{"compound": "orthorhombic Y3TaO7(110)/cubic CeO2(111) junction", "method": "r2SCAN+rVV10", "separation work [J/m²]": 2.31, "shortest film–substrate distance [Å]": 2.18, "interface dipole potential step ΔV [eV]": -0.52}
{"compound": "R-3m CuInO2(01-12) on I-42d AgAlS2(110)", "method": "r2SCAN+rVV10", "separation work [J/m²]": 0.920, "shortest film–substrate distance [Å]": 1.80, "interface dipole potential step ΔV [eV]": -1.07}
{"compound": "Fe5Mn2O24Si8", "space_group": "Pnnm", "method": "r2SCAN+U", "net magnetic moment μ [μB per atom]": 0.10}
{"compound": "Pb4PtSe2Te3", "space_group": "I4mm", "method": "r2SCAN+rVV10", "electronic density of states near the Fermi level (within about 0.2 eV) [states/eV per atom]": 0.225}
{"compound": "zinc orthovanadate", "space_group": "P-1", "experiment": "Zn3V2O8 (Cmce): band gap 2.96 eV (powder, UV-vis absorption edge with integrating sphere)", "method": "G0W0 from r2SCAN", "G0W0-corrected r2SCAN minimum direct band gap [eV]": 4.78, "direct QP gap minus fundamental QP gap (G_0W_0 from r2SCAN) [eV]": 0.18}
{"compound": "Ca2AuGa4Al3", "space_group": "P-4m2", "method": "r²SCAN", "Al 3p electron count per atom (filled states)": 2.3, "EF-referenced center of mass of the occupied Al 3p partial DOS [eV]": -3.59}
{"compound": "stannite Cu2SiTe4Zn", "system": "temperature: 300, mass of: Si, mass: 70.0", "method": "Boltzmann equation in r2SCAN, with Si's mass set to 70", "average lattice thermal conductivity at 300 K (BTE, r2SCAN) with the atomic mass of one element changed [W/(m K)]": 9.02, "lattice thermal conductivity along the most conductive direction at 300 K (BTE, r2SCAN, atomic mass of one element changed) [W/(m K)]": 9.56, "minimum over directions of the lattice thermal conductivity κl at 300 K from r2SCAN Boltzmann transport with mass substitution on one element [W/(m K)]": 7.95, "ratio of maximum to minimum directional lattice thermal conductivity at 300 K from the Boltzmann transport equation with r2SCAN and an altered atomic mass for one element": 1.20, "direction-averaged κL at 300 K without isotope scattering (r2SCAN phonon BTE, modified atomic mass for one element) [W/(m K)]": 9.21, "mean relative phonon linewidth at 300 K (BTE, r2SCAN, one element's mass changed) [%]": 1.14}
{"compound": "CuSbSn2", "space_group": "R3m", "method": "HSE", "remark": "doubtful", "mean Fermi velocity ⟨vF⟩ [10⁵ m/s]": 10.06}
{"compound": "Al3Ge2Sc3Zn", "space_group": "P31m", "system": "neutral interstitial Al (Al_i), supercell of 27 atoms", "method": "r²SCAN", "maximum host-atom displacement [Å]": 2.155}
{"compound": "Ti3VTe8", "space_group": "R-3m", "method": "r2SCAN+rVV10", "density of states at the Fermi level with spin-orbit coupling [per eV per atom]": 0.53}
{"compound": "AgHg2InTe4", "space_group": "I-42m", "method": "r2SCAN+rVV10", "mean vibrational wavenumber of the Ag sublattice [1/cm]": 80, "mean vibrational wavenumber of the Hg sublattice [1/cm]": 58, "mean vibrational wavenumber of the In sublattice [1/cm]": 114, "mean vibrational wavenumber of the Te sublattice [1/cm]": 109}
{"compound": "CuAu-ordered AlAs2In", "system": "interstitial As (As_i)", "method": "r2SCAN+rVV10 with HSE06 band edges", "no. of unpaired electrons for defect charge +1": 0.00, "no. of unpaired electrons for defect charge 0": 1, "no. of unpaired electrons for defect charge -1": 0.00}
{"compound": "Cs2RhCl6", "space_group": "Fm-3m", "method": "r2SCAN+rVV10", "Nv at 300 K [cm⁻³]": 3e+20, "ΔE to next VB (same spin) [eV]": 0.07, "energy distance to the opposite-spin VBM [eV]": 0.25}
{"compound": "KNaGeO3", "space_group": "Pna21", "method": "r²SCAN", "maximum Pockels coefficient r_max [pm/V]": 1.28, "maximum n³r [pm/V]": 5.70, "highest n³r normalized by the relative permittivity in the field direction [pm/V]": 0.70}
{"compound": "La2Au3Si", "space_group": "Fmmm", "method": "r²SCAN", "La 5d electron count per atom (filled states)": 2.1, "EF-referenced center of mass of the occupied La 5d partial DOS [eV]": -2.73, "La 4f electron count per atom (filled states)": 0.2, "EF-referenced center of mass of the occupied La 4f partial DOS [eV]": -2.11, "Au 5d electron count per atom (filled states)": 9.6, "EF-referenced center of mass of the occupied Au 5d partial DOS [eV]": -4.96}
{"compound": "Ni3Sn-type InTi3", "method": "r²SCAN", "titanium 3d density of states at the Fermi energy per eV per titanium atom": 0.82, "indium 5s density of states at the Fermi energy per eV per indium atom": 0.007, "indium 5p density of states at the Fermi energy per eV per indium atom": 0.11}
{"compound": "NiRu5", "space_group": "P-6m2", "system": "at a pressure of 5 GPa", "method": "r2SCAN-L", "electronic density of states near the Fermi level (within about 0.2 eV) [states/eV per atom]": 0.981}
{"compound": "ytterbium(II) iodide", "space_group": "P-3m1", "system": "electron carriers", "method": "r2SCAN with spin–orbit coupling", "remark": "The undoped crystal's own electrons and holes change the coefficient by 10 μV/K or more up to 10¹⁸ per cm³ at 300 K, up to 10²⁰ at 600 K and up to 10²⁰ at 900 K, and the second set's often at heavier doping and lower temperature too. Those values hang on the gap, and on giving electrons and holes the same relaxation time. r2SCAN usually makes a gap too narrow. HSE06 gives these bands a gap of 2.43 eV", "absolute Seebeck coefficient S(T = 900 K) at doping level N = 1e+18 cm⁻³ [uV/K]": -243, "absolute Seebeck coefficient S(T = 900 K) at doping level N = 1e+19 cm⁻³ [uV/K]": -242, "absolute Seebeck coefficient S(T = 900 K) at doping level N = 1e+20 cm⁻³ [uV/K]": -229, "absolute Seebeck coefficient S(T = 900 K) at doping level N = 1e+21 cm⁻³ [uV/K]": -136}
{"compound": "F5O2Zr", "space_group": "Cmmm", "method": "r2SCAN+rVV10", "ρ_calc [g/cm³]": 3.26}
{"compound": "BrCuSe3", "space_group": "Pmna", "experiment": "a = 14.363, b = 4.488, c = 7.696 Å (diffraction, on the paper's own axes)", "method": "vdW-DF3-opt2", "cell length a [Å]": 14.408, "b-axis length [Å]": 4.457, "c [Å]": 7.671}
{"compound": "AlO3Sb", "space_group": "R3m", "method": "r²SCAN", "mh* (harmonic average over directions) [m0]": 1.298, "median of the optical transition energies [eV]": 7.370}
{"compound": "AlLaZn", "space_group": "Pnma", "method": "r²SCAN", "real part ε1 of the complex permittivity for 633 nm light": 1.2, "imaginary part of the dielectric function at 633 nm": 26}
{"compound": "TaSi5Ge6", "space_group": "C222", "method": "GFN1-xTB (tight binding)", "lowest optical-branch frequency at the BZ center (negative for an imaginary mode) [1/cm]": 47.96}
{"compound": "NiSi2Y", "space_group": "R-3m", "method": "r²SCAN", "remark": "metallic, and in good metals electrons carry most of the heat", "κel at 300 K from the Wiedemann–Franz relation [W/(m K)]": 51, "ratio of bulk modulus to shear modulus": 1.74, "speed of longitudinal sound waves [km s⁻¹]": 6.61, "speed of sound (transverse waves) [km s⁻¹]": 3.77, "Debye sound velocity vD [km s⁻¹]": 4.18, "θ_Debye [K]": 490, "minimum phonon thermal conductivity [W/(m K)]": 1.2}
{"compound": "Al2GaV3Zn6", "space_group": "C2/m", "method": "PET-OMat-S (machine-learned potential)", "speed of sound (shear waves, polycrystal) [km s⁻¹]": 3.293, "Debye temperature ΘD from the average sound velocity [K]": 449.6}
{"compound": "Fe2Se4V", "space_group": "Cm", "method": "r²SCAN", "average QTAIM atomic volume of Fe [Å3]": 11.1, "average QTAIM atomic volume of V [Å3]": 10.6, "average QTAIM atomic volume of Se [Å3]": 25.5}
{"compound": "a-Si0.455N0.545:H (4.7 at.% H, ρ = 2.8 g/cm³)", "method": "r2SCAN+rVV10", "remark": "a learned potential made the glass", "scalar pressure P [GPa]": -5.8}
{"compound": "strontium disulfide", "space_group": "I4/mcm", "system": "S vacancy defect (VS), Δμ at the growth limit of lowest defect ΔHf", "method": "r2SCAN with HSE06 band edges", "formation energy in the 0 charge state with the Fermi level at the valence band maximum [eV]": 1.26}
{"compound": "Ba2GaTe5Y", "space_group": "Cmc21", "method": "r²SCAN", "formation energy per atom [eV per atom]": -1.55}
{"compound": "BaMg11Zn", "space_group": "C2/m", "method": "r²SCAN", "Ba 5p electron count per atom (filled states)": 6.0, "EF-referenced center of mass of the occupied Ba 5p partial DOS [eV]": -13.68, "Zn 3d electron count per atom (filled states)": 10, "EF-referenced center of mass of the occupied Zn 3d partial DOS [eV]": -7.39}
{"compound": "KSb4F13", "space_group": "I-4", "method": "r²SCAN", "K RMS displacement per axis at 298 K [Å]": 0.188, "Sb RMS displacement per axis at 298 K [Å]": 0.136, "F RMS displacement per axis at 298 K [Å]": 0.165}
{"compound": "zinc blende GeSi", "system": "B substituting for Si (BSi)", "method": "r2SCAN with HSE06 band edges", "trap level Et − Ev (-/0) [eV]": 0.03, "trap depth Ec − Et (-/0) [eV]": 1.07}